Within AM05, Sc2AlN3 (space group Immm) (at 10 GPa) is found to have a calculated minimum direct band gap of 1.427 eV.
Al7AsP2Sb4 (space group R3m) was studied in HSE12s, where its calculated minimum direct band gap equals 1.000 eV.
Within HSE06+D3, a nanosheet of CdI2-type calcium iodide (1 monolayer) is found to have a calculated minimum direct band gap of 5.618 eV and a mh* (harmonic average over directions) of 0.582 m₀.
AlB2Ga2N5 (space group R3m) (pressure: 9 GPa) was studied in r2SCAN meta-GGA, where its calculated minimum direct band gap equals 3.930 eV.
C14H4S12 (space group P-1) (uniaxially strained by +2% along [010]) was studied in HSE06+D3, where its calculated minimum direct band gap equals 2.158 eV, its strain energy equals 0.129 meV atom⁻¹ and its uniaxial stress σ (positive in tension) equals 0.209 GPa.
Within DD-RSH-CAM, PbS (space group P21/m) is found to have a calculated minimum direct band gap of 1.589 eV. Measurements on PbS (rocksalt, Fm-3m) find a smallest direct gap of 0.41 eV (300 K, direct).
Within r2SCAN+D3(BJ), C4H9PO4S (space group Pc) is found to have a calculated minimum direct band gap of 4.434 eV.
CNNaO (space group Cmcm) was studied in rVV10, where its calculated minimum direct band gap equals 4.550 eV.
chalcopyrite magnesium silicon phosphide (uniaxially strained by -1.5% along [001]) was studied in mTASK, where its calculated minimum direct band gap equals 2.383 eV. Experimentally, unstrained MgSiP2 (chalcopyrite, I-42d) has a band gap of 2.03 eV.
Within HSE06 hybrid DFT, Ba2PbS3 (space group P-3m1) is found to have a calculated minimum direct band gap of 2.811 eV.
Within SOGGA11, Cd6S2SeTe3 (space group P3m1) ((10-10) plane strained biaxially by -1.6%) is found to have a calculated minimum direct band gap of 1.083 eV.
Within DD-r2SCANH, Ca3Ga3Sn2VO14 (space group P321) (on the lattice of Ca3Al3Sn2VO14) is found to have a calculated minimum direct band gap of 3.975 eV and a median energy of optical excitations of 10.24 eV.
Within HSE06 hybrid DFT, Cu2KNaSe2 (space group P-3m1) is found to have a calculated minimum direct band gap of 1.217 eV.
Within sX-LDA, CuBSSe (space group Cc) (+1.6% biaxial strain in the (100) plane) is found to have a calculated minimum direct band gap of 2.361 eV and a median energy of optical excitations of 6.319 eV.
CaBi2SnO6 (space group R3) was studied in LMBJ, where its calculated minimum direct band gap equals 4.233 eV.
Within r2SCAN meta-GGA, potassium sodium hexafluorosilicate (space group P312) is found to have a calculated minimum direct band gap of 7.958 eV.
Within r2SCAN meta-GGA, CaO6SiTe (space group P-6c2) is found to have a calculated minimum direct band gap of 4.478 eV.
Within HSE06 hybrid DFT, Ge2Zn3O5 (space group Cm) is found to have a calculated minimum direct band gap of 3.327 eV.
delafossite CuGaO2 (space group R-3m) was studied in PBEsol+D3, where its calculated minimum direct band gap equals 1.645 eV. Experimentally, CuGaO2 (Pna21) has an optical gap of 1.47 eV (at an unstated temperature, by diffuse reflectance, on a powder).
Within DFT (PBEsol), BiLi6O8Ta (space group Fmm2) (uniaxially strained by -2% along [010]) is found to have a calculated minimum direct band gap of 2.083 eV.
Within SCAN, delta-gallium selenide (space group P63mc) is found to have a calculated minimum direct band gap of 1.370 eV. In the lab, GaSe (P63mc) shows a band gap of 3.5 eV (film, 1 layer, 77 K, scanning tunnelling spectroscopy).
AgCa2ScTe4 (space group P2/m) was studied in HSE06 hybrid DFT, where its calculated minimum direct band gap equals 1.320 eV.
AsIn4PSb2 (space group Pmm2) ((001) plane strained biaxially by +1%) was studied in HSE03, where its calculated minimum direct band gap equals 0.174 eV.
Ba2NO3Ta (space group Cmcm) was studied in GW (G0W0@r2SCAN), where its calculated minimum direct band gap equals 2.025 eV.
Cd3PbS3Se (space group R3m) (pressure: 6 GPa) was studied in M06-SX, where its calculated minimum direct band gap equals 2.118 eV.
As2BRb3 (110) (space group C2/c) (slab thickness = 13.0 Å) was studied in DFT (PBEsol), where its calculated minimum direct band gap equals 1.305 eV.
K3MgZn2P3O12 (space group C2) (on the lattice of K3MgZn2As3O12) was studied in HSE06 hybrid DFT, where its calculated minimum direct band gap equals 5.865 eV.
Within HSE06+D3(BJ), C7H5Br2NO2 (space group P-1) (-1% uniaxial strain along [010]) is found to have a calculated minimum direct band gap of 3.765 eV and a mh* (harmonic average over directions) of 2.552 m₀.
Within HSE06 hybrid DFT, Cu2Ga2S3Te (space group C2) is found to have a calculated minimum direct band gap of 1.837 eV and a mh* (harmonic average over directions) of 0.396 m₀.
rhombohedral lanthanum aluminate (uniaxially strained by -1.2% along [1-100]) was studied in HSE06 hybrid DFT, where its calculated minimum direct band gap equals 5.199 eV. When unstrained LaAlO3 (perovskite, R-3c) is measured, the band gap is 5.6 eV.
Within DFT (PBEsol), the (100) surface of Ruddlesden-Popper Sr2TiO4 (space group I4/mmm) (3.9 Å film) is found to have a calculated minimum direct band gap of 3.099 eV.
CdMgO6Sn4 (space group Pm) was studied in rev-vdW-DF2, where its calculated minimum direct band gap equals 1.016 eV.